Computed values

r²SCAN+rVV10 run on Sr3OI3Cl [P-1] finished: volume per atom = 33.7 A^3/atom
EAM (force field) run on Au, at p = 6 GPa finished: volume per atom = 16.4 A^3/atom; vs observed: Au (Fm-3m) at ambient pressure: volume = 16.88 Å³/atom (293 K, diffraction)
SevenNet-l3i5 (machine-learned potential) run on cubic ZrN, at p = 10 GPa finished: volume per atom = 11.8 A^3/atom; vs observed: ZrN (Fm-3m) at ambient pressure: volume = 11.99 Å³/atom (diffraction)
r2SCAN run on GdIr [Pm-3m] finished: volume per atom = 20.6 A^3/atom
PBEsol run on Co1 Pt3 Si4 [Pm] finished: volume per atom = 14.0 A^3/atom
PBE run on LiTi2H5 [P3m1] finished: volume per atom = 8.0 A^3/atom
PET-OMAD-S (machine-learned potential) run on delta-Al3Ni2 finished: volume per atom = 13.5 A^3/atom
PET-OMAD-S (machine-learned potential) run on ordered Zr0.5Ti0.5C [P4/mmm] finished: volume per atom = 11.4 A^3/atom
r2SCAN run on Co3 Li8 S8 [R3m] finished: volume per atom = 17.9 A^3/atom
r2SCAN run on Ni3 P1 [P6322] finished: volume per atom = 12.1 A^3/atom; vs observed: Ni3 P1 (I-4): volume = 10.98 Å³/atom (diffraction)
r2SCAN run on LaZnPO [P63mc] finished: volume per atom = 18.7 A^3/atom
r²SCAN+rVV10 run on Br1 Mn1 O1 [Pmmn] finished: volume per atom = 17.7 A^3/atom
r2SCAN run on Cu3 H6 Ir1 [R-3c] finished: volume per atom = 8.0 A^3/atom
PBE run on Al1 Pt3 Si1 Sr1 [P-6m2] finished: volume per atom = 18.2 A^3/atom
r²SCAN+rVV10 run on SrLaAuPb [F-43m] finished: volume per atom = 29.8 A^3/atom
r2SCAN run on Mg1 N2 Th1 [I41/amd] finished: volume per atom = 15.6 A^3/atom
r2SCAN run on La1 Nb2 O6 Sr1 [Fm-3m] finished: volume per atom = 13.2 A^3/atom
r2SCAN run on Hg1 Sn1 Yb1 [P63mc] finished: volume per atom = 25.7 A^3/atom
PBEsol run on Ca3 Ge1 P1 [Pm-3m] finished: volume per atom = 30.1 A^3/atom
r2SCAN run on Al1 Th1 [Pnma] finished: volume per atom = 27.0 A^3/atom
PBE run on BaMnCuSb2 [I-4m2] finished: volume per atom = 26.1 A^3/atom
r2SCAN run on TaWMoN3 [P3m1] finished: volume per atom = 10.4 A^3/atom
r²SCAN+rVV10 run on Ag2 Br6 Zr1 [R-3] finished: volume per atom = 28.3 A^3/atom
LDA run on Cl1 Na1, -1.5% (001) biaxial strain finished: volume per atom = 20.1 A^3/atom; vs observed: unstrained Cl1 Na1 (Fm-3m): volume = 22.43 Å³/atom (298 K, diffraction)